Computed values

compound; symmetry; case; functional; result; measured
Sr₄HfTi₃O₁₁; Pm, monoclinic; -; HSE06; net magnetization 0.1 μB/atom; -
RuPO₄; Cmcm, orthorhombic; -; r2SCAN; "⟨V_Bader⟩(Ru) 12.0 Å^3; ⟨V_Bader⟩(P) 2.9 Å^3; ⟨V_Bader⟩(O) 12.7 Å^3"; -
SrFe2IrO6(O2); P-1; -; r²SCAN+U; theoretical fundamental gap including spin–orbit effects 0.23 eV; -
La₄As₃; R-3m, rhombohedral; -; r²SCAN+rVV10; "⟨V_Bader⟩(La) 29.8 Å^3; ⟨V_Bader⟩(As) 35.7 Å^3"; -
RbCO2; Pbam; -; HSE06; "a-axis length 6.334 Å; b lattice parameter 11.38 Å; cell parameter along the c axis 3.667 Å"; a = 6.295, b = 11.288, c = 3.622 Å (diffraction, on the paper's own axes)
RaCuP₂O₇; P-1, triclinic; -; r²SCAN shifted to the HSE06 gap; "long-wavelength index of refraction 1.67; electronic contribution to the dielectric constant 2.80; 589 nm refractive index 1.69; long-wavelength Δn 0.095; 589 nm birefringence 0.111; Abbe coefficient 51"; -
V2CrRu; P4/mmm; -; r2SCAN; "magnetisation μ0M 0.004 T; spin polarization at the Fermi level 64 %"; -
BaSrSn; Pnma, orthorhombic; -; r2SCAN; "ν of the strongest IR band 87 1/cm; integrated molar absorption coefficient of the strongest IR band 147 km/mol; total IR intensity 611 km/mol; frequency of the highest polar LO mode 130 1/cm"; -
Rb₃CuSi₄; Pmmn, orthorhombic; -; r2SCAN; "copper electric field gradient (Vzz) -8.54 ×10²¹ V/m²; electric field gradient asymmetry η at the copper nucleus 0.13; magnitude of the Cu quadrupole coupling constant 45.4 MHz; frequency of the uppermost Cu NQR line 22.8 MHz"; -
CuAlSn₂O₆; R3, rhombohedral; P = 4 GPa; LDA; electronic density of states near the Fermi level (within about 0.2 eV) 0.696 states/eV per atom; -
Sm3NiGaS7; P63; at 300 K; r2SCAN; "cubic force at classical thermal amplitudes (% of harmonic) 18; four-phonon scattering as a percentage of all scattering of heat-carrying phonons 5; percentage of lattice thermal conductivity from wave-like tunnelling 11"; -
orthorhombic calcium metastannate; -; -; rev-vdW-DF2; theoretical band gap 2.5 eV; band gap = 4.4 eV (orthorhombic perovskite)
Ge₂ON₂; Cmc2₁, orthorhombic; sulfur-on-nitrogen substitution, Δμ from equilibrium with the host's decomposition products; r²SCAN with HSE06 band edges; defect formation enthalpy with the Fermi energy at midgap 1.38 eV; -
Tl3NbS4; I-43m; -; HSE06; "theoretical largest Eg near the Fermi energy 3.199 eV; theoretical electronic gap between occupied and empty levels 3.199 eV"; optical gap = 2.5 eV (optical transmittance edge)
La4YTe5; I4/mmm; -; r²SCAN+rVV10; "optical dielectric constant (real part, 633 nm) 0.05; imaginary part of the relative permittivity at 633 nm 3.6"; -
AlGeSe₃; P-31m, trigonal; T = 600 K; r²SCAN+rVV10; "median mean free path of heat carriers 37 nm; median speed of heat-carrying phonons 2.8 km/s; median lifetime of the phonons responsible for heat conduction 9.4 ps"; -